As measured, NbS2 (P63/mmc) has a band gap of 0 eV (a metal, no gap). Within HSE06, NbS₂ (#63) is found to have a calculated band gap of 0.5 eV.
Within r2SCAN+rVV10 shifted to the HSE06 gap, CsY₁₀C₄I₁₈ (#2) is found to have a refractive index at long wavelengths of 2.43, an electronic permittivity of 5.90, a refractive index at 589 nm of 2.59 and a birefringence at long wavelengths of 0.167.
Eu₃VO₅(OH)₃ (#11) was studied in r2SCAN, where its site moments (V) equals 0.04 μB.
Within r2SCAN, LaMg₇ (#187) is found to have a mean Bader charge (La) of 0.00 e and a mean Bader charge (Mg) of 0.00 e.
amorphous Ta₀.₅₆Pb₀.₂₉Ti₀.₀₈Ge₀.₀₇O₁.₉₉ was studied in r2SCAN+rVV10 (remark: a learned potential made the glass), where its harmonic heat capacity (100 K) equals 0.137 J/(g K), its harmonic heat capacity (150 K) equals 0.189 J/(g K), its harmonic heat capacity (200 K) equals 0.229 J/(g K), its harmonic heat capacity (250 K) equals 0.260 J/(g K), its harmonic heat capacity (300 K) equals 0.282 J/(g K) and its harmonic heat capacity (400 K) equals 0.312 J/(g K).
Cr5As (C2/m) was studied in r2SCAN, where its electrons per atom (filled shells, Cr 3d) equals 5.0, its band centre from the Fermi level (filled shells, Cr 3d) equals -2.38 eV, its electrons per atom (filled shells, As 4s) equals 1.6, its band centre from the Fermi level (filled shells, As 4s) equals -12.10 eV, its electrons per atom (filled shells, As 4p) equals 3.8 and its band centre from the Fermi level (filled shells, As 4p) equals -4.84 eV.
In₄SSeTe₄ (#8) was studied in MS1, where its density of states within about 0.2 eV of the Fermi level equals 0.147 states/eV per atom.
BaPtAg₂In₄ (#166) was studied in r2SCAN, where its unscreened plasma energy of free electrons equals 5.01 eV, its least unscreened plasma energy over polarisations equals 1.97 eV, its lowest plasmon equals 10.54 eV, its plasmonic quality −ε1/ε2 at 633 nm equals 0.32, its sunlight absorbed by an opaque piece equals 36 % and its daylight through a 10 nm film equals 25 %.
Within derived from Boltzmann transport at a constant relaxation time (r2SCAN's bands fitted to HSE06's, with spin-orbit coupling), and from Boltzmann transport with scattering in proportion to the density of states (r2SCAN's bands fitted to HSE06's, with spin-orbit coupling), Sn3Ge (I-42d) (temperature: 300, bands: hse06) is found to have a Seebeck coefficient without doping at 300 K on which both models agree of -80 μV/K.
AcMnAsO6 (P312) was studied in r2SCAN+U, where its nearest neighbours (As–O) equals 1.84 Å, its nearest neighbours (Mn–O) equals 1.90 Å and its nearest neighbours (Ac–O) equals 2.52 Å.
Within r2SCAN, LaRuPO (#129) is found to have a states at the Fermi level per eV per atom of its element (La 5d) of 0.12, a states at the Fermi level per eV per atom of its element (La 4f) of 0.026, a states at the Fermi level per eV per atom of its element (Ru 4d) of 0.62, a states at the Fermi level per eV per atom of its element (P 3p) of 0.26 and a states at the Fermi level per eV per atom of its element (O 2p) of 0.030.
Within r2SCAN+rVV10, the palladium(111)–hafnium diselenide monolayer interface is found to have a unrelaxed work of separation of 1.165 J/m², a spacing of 2.327 Å, a work function of the contact of 5.326 eV and a change of vacuum level on adding the sheet of -0.292 eV.